First-principles data

r2SCAN + spin-orbit coupling run on tetragonal Ag3SbSe4 (space group #121), hole transport (remark: The undoped crystal's own electrons and holes change the coefficient by 10 μV/K or more up to 10¹⁹ per cm³ at 300 K, up to 10²⁰ at 600 K and up to 10²⁰ at 900 K, and the second set's often at heavier doping and lower temperature too. Those values, of which some even have their sign reversed, hang on the gap, and on giving electrons and holes the same relaxation time. r2SCAN can close a real gap. HSE06 gives these bands a gap of 0.45 eV) finished: highest power factor over relaxation time (with a coefficient of at least 100 microvolt per K, 300 K) = 14 ×10¹⁰ W/(m K² s)
mBJ run on rhombohedral ordered Sn0.5Si0.5O2 (space group #160) finished: mean electron effective mass = 0.81 electron masses
a hybrid's calculation of manganese's light (HSE06 ΔSCF on r2SCAN+U's structure, scaled to measurement) run on cation-ordered wurtzite Zn3WN4 finished: energy of Mn²⁺'s emission = 2.045 eV
HSE06 run on rhombohedral TlTbSe2 (space group #166) finished: undoped Seebeck coefficient with scattering by density of states (900 K) = 926 μV/K